Simulation summary

NiTeSe [#14] | derived from a Pourbaix diagram (r²SCAN, with tabulated energies of ions and oxides) | worst-case Pourbaix instability ΔG_pbx normalised per nickel atom (pH = 0, E = −0.2 to 0.2 V) 0.51 eV